First-principles data

When Fr2NaPuCl6 in Fm-3m is calculated with r²SCAN+U, the energy above hull is 0.0 meV/atom and the density is 4.67 g/cm³. When FeZrTe in F-43m is calculated with r2SCAN, the energy above hull is 250 meV/atom, the cohesive energy is 4.65 eV/atom, the density is 8.21 g/cm³ and the formation energy with spin-orbit coupling is -0.435 eV/atom. We ran r²SCAN+U on SrYCoO$_4$ in #107 and found that its energy above hull is 54 meV/atom and its density is 5.99 g/cm³. When K3LaNd2O6 in C2/m is calculated with r2SCAN (remark: 4f levels left out), the energy above hull is 1 meV/atom and the density is 4.92 g/cm³. We ran r²SCAN+rVV10 on Sr$_4$N$_2$AtBr in #166 and found that its energy above hull is 4 meV/atom, its density is 5.36 g/cm³ and its formation energy with spin-orbit coupling is -1.357 eV/atom. Measurements on CaMg2As2 (P-3m1) find a density of 3.4 g/cm³ (Al2CaSi2 type, X-ray density). When CaMg$_2$As$_2$ in #164 is calculated with r2SCAN, the energy above hull is 0.0 meV/atom, the cohesive energy is 3.39 eV/atom and the density is 3.40 g/cm³. When Sr$_{13}$Pd$_2$ in #2 is calculated with r2SCAN, the energy above hull is 0.0 meV/atom, the cohesive energy is 2.31 eV/atom and the density is 3.00 g/cm³. We ran r²SCAN+rVV10 on La$_6$SiP$_4$ in #63 and found that its energy above hull is 3 meV/atom, its cohesive energy is 5.52 eV/atom and its density is 5.11 g/cm³. We ran r²SCAN+rVV10 on BaAg$_2$Se$_2$ in #139 and found that its energy above hull is 9 meV/atom, its cohesive energy is 3.83 eV/atom and its density is 6.92 g/cm³. When C$_8$H$_{10}$N$_6$O$_2$ in #14 is calculated with r²SCAN+rVV10, the energy above hull is 321 meV/atom, the cohesive energy is 4.67 eV/atom and the density is 1.58 g/cm³. We ran r2SCAN on BeAsH in #26 and found that its energy above hull is 39 meV/atom, its cohesive energy is 3.13 eV/atom and its density is 3.63 g/cm³. When PbCuAs$_2$O$_7$ in #14 is calculated with r2SCAN, the energy above hull is 0.0 meV/atom, the cohesive energy is 4.23 eV/atom, the density is 5.77 g/cm³ and the formation energy with spin-orbit coupling is -1.256 eV/atom. We ran r²SCAN+rVV10 on K$_2$CuNbS$_4$ in #70 and found that its energy above hull is 7 meV/atom, its cohesive energy is 4.35 eV/atom and its density is 2.95 g/cm³. We ran r2SCAN on RaLa$_3$Sc$_4$O$_{11}$(OH) in #6 and found that its energy above hull is 46 meV/atom, its cohesive energy is 6.64 eV/atom, its density is 6.08 g/cm³ and its formation energy with spin-orbit coupling is -3.505 eV/atom. We ran r²SCAN+rVV10 on NH$_4$InCl$_4$ in #88 and found that its energy above hull is 8 meV/atom, its cohesive energy is 3.20 eV/atom and its density is 2.51 g/cm³. Measurements on HgBr2 (Cmc21) find a cohesive energy of 1.57 eV per atom (heats of formation) and a formation enthalpy of -169.4 kJ/mol (298 K, evaluated thermochemical value). Measurements on HgBr2 (rhombic, Cmc21) find a density of 6.109 g/cm³ (298 K). We ran r²SCAN+rVV10 on HgBr$_2$ in #164 and found that its energy above hull is 19 meV/atom, its cohesive energy is 1.76 eV/atom, its density is 6.80 g/cm³ and its formation energy with spin-orbit coupling is -0.514 eV/atom. When NaLiGaBr$_3$ in #11 is calculated with r²SCAN+rVV10, the energy above hull is 107 meV/atom, the cohesive energy is 3.00 eV/atom and the density is 3.41 g/cm³. When RaSiAs$_2$ in #122 is calculated with r²SCAN+rVV10, the energy above hull is 8 meV/atom, the cohesive energy is 3.89 eV/atom, the density is 6.00 g/cm³ and the formation energy with spin-orbit coupling is -0.737 eV/atom. We ran r²SCAN+U on MgNi$_2$O$_4$ in #8 and found that its energy above hull is 54 meV/atom and its density is 4.94 g/cm³. When SmAg(C2O4)(SO4)·2H2O in P2_1/c is calculated with r²SCAN+rVV10 (remark: 4f levels left out), the energy above hull is 39 meV/atom and the density is 4.02 g/cm³. We ran r²SCAN+rVV10 on C$_{20}$H$_{12}$CuN$_2$O$_4$ in #15 and found that its energy above hull is 228 meV/atom, its cohesive energy is 5.48 eV/atom and its density is 1.58 g/cm³. We ran r²SCAN+U on Rb$_2$CoV$_2$O$_7$ in #113 and found that its energy above hull is 0.0 meV/atom and its density is 3.45 g/cm³. We ran r²SCAN+rVV10 on Tl3Ce3US8 in R-3m and found that its energy above hull is 52 meV/atom, its cohesive energy is 5.06 eV/atom, its density is 5.72 g/cm³ and its formation energy with spin-orbit coupling is -1.643 eV/atom. When Na$_2$Te$_4$O$_9$ in #2 is calculated with r2SCAN, the energy above hull is 0.0 meV/atom, the cohesive energy is 3.76 eV/atom, the density is 4.96 g/cm³ and the formation energy with spin-orbit coupling is -1.290 eV/atom. When TlHgSbTe3 in Cmc21 is calculated with r²SCAN+rVV10, the energy above hull is 19 meV/atom, the cohesive energy is 2.43 eV/atom, the density is 7.85 g/cm³ and the formation energy with spin-orbit coupling is -0.177 eV/atom. When BiSbS$_3$ in #62 is calculated with r²SCAN+rVV10, the energy above hull is 2 meV/atom, the cohesive energy is 3.30 eV/atom, the density is 5.72 g/cm³ and the formation energy with spin-orbit coupling is -0.318 eV/atom. When Cs$_3$Li$_2$NpBr$_9$ in #164 is calculated with r²SCAN+U, the energy above hull is 17 meV/atom and the density is 4.32 g/cm³. We ran r²SCAN+U+rVV10 on Cs$_2$CuBr$_2$Cl$_2$ in #64 and found that its energy above hull is 0.0 meV/atom and its density is 4.05 g/cm³. When Tl$_2$Hg$_2$Se$_2$S in #2 is calculated with r²SCAN+rVV10, the energy above hull is 61 meV/atom, the cohesive energy is 2.38 eV/atom, the density is 8.47 g/cm³ and the formation energy with spin-orbit coupling is -0.246 eV/atom. When Ba3LuRuIrO9 in P63mc is calculated with r2SCAN, the energy above hull is 2 meV/atom, the cohesive energy is 5.74 eV/atom, the density is 7.95 g/cm³ and the formation energy with spin-orbit coupling is -2.459 eV/atom. We ran r²SCAN+rVV10 on C4H4N2 in Pna21 and found that its energy above hull is 246 meV/atom, its cohesive energy is 4.94 eV/atom and its density is 1.40 g/cm³. When CuMgMn$_3$O$_8$ in #12 is calculated with r²SCAN+U, the energy above hull is 48 meV/atom and the density is 4.43 g/cm³.